First-principles data

Crystal  Space group  Case  Theory  Remark  Result  observed
RuPtIr2Co2  Pm  2 + 2 superlattice  DFT (LDA)  doubtful  net magnetic moment μ 0.45 μ_B/atom  -
HgZnP  F-43m  -  rSCAN  -  mean density of states in a window of roughly ±0.2 eV centred on EF 0.544 states/eV per atom; Fermi velocity averaged over the Fermi surface 7.016 10⁵ m/s  -
As1 Ba3 Br3  P2/m  -  DD-RSH-CAM with spin-orbit coupling  -  calculated VBM–CBM gap 2.42 eV  -
cesium auride  Pm-3m  +0.8% biaxial strain in the (110) plane  AM05  -  average volume per atom 37.4 Å³ per atom  unstrained CsAu (Pm-3m): volume = 38.71 Å³/atom (diffraction)
1T-platinum diselenide  -  -3% biaxial strain in the (0001) plane  vdW-DF-cx  -  calculated VBM–CBM gap 0.00 eV  PtSe2 (1T, P-3m1): band gap = 0.62 eV (film, bilayer, scanning tunneling spectroscopy)
Hf1 N3 W1 Zr1  P3m1  -  SCAN  doubtful: it includes the strain energy of another functional's geometry  formation energy per atom -1.23 eV per atom  -
silver antimony selenide  R-3m  -  DFT-r2SCAN  -  mass density 6.75 g cm⁻³; E_hull (compound itself excluded from the hull) 31 meV atom⁻¹; cohesive energy 2.83 eV per atom; electronic DOS g(EF) 0.01 per eV per atom  density = 6.6 g/cm³ (rhombohedral)
As1 Ga1 P1 Sc1  P3m1  -  PW91  -  calculated direct band gap 0.880 eV  -
TlI-type silver chloride  -  -  r2SCAN+rVV10  -  average volume per atom 19.8 Å³ per atom  AgCl (Fm-3m): volume = 21.33 Å³/atom (diffraction)
S1 Se1 Zn2  P-4m2  +3% biaxial strain in the (001) plane  DFT-PBEsol  -  transverse wave speed cT in a polycrystalline solid 2.545 km s⁻¹; Debye temperature derived from elastic moduli 306.0 K  -
aluminum thiophosphate  I222  I-for-S substitution, 25% I  DFT (LDA)  doubtful  net spin magnetization integrated over the cell 0.001 μ_B; maximum site-projected spin moment 0.000 μ_B  -
Hg2WMoF6  Fm-3m  -  DFT-PBE  -  average volume per atom 15.5 Å³ per atom  -
Cd1 Cl4 Mg1  C2/m  two-dimensional crystal, 2 layers  DFT (LDA)  doubtful: the cell isn't fully relaxed  cleavage energy 0.15 J/m^2  -
KBe2H5  C2  -  DFT-r2SCAN  -  r2SCAN high-frequency relative permittivity 2.75  -
Br2 H2 Th1  Cmcm  -  optB86b-vdW  -  net magnetic moment μ 0.00 μ_B/atom  -
potassium pentafluoroantimonate(III)  Cmcm  -  DFT-PBE  -  mass density 3.19 g cm⁻³; E_hull (compound itself excluded from the hull) 8 meV atom⁻¹; cohesive energy 3.90 eV per atom  -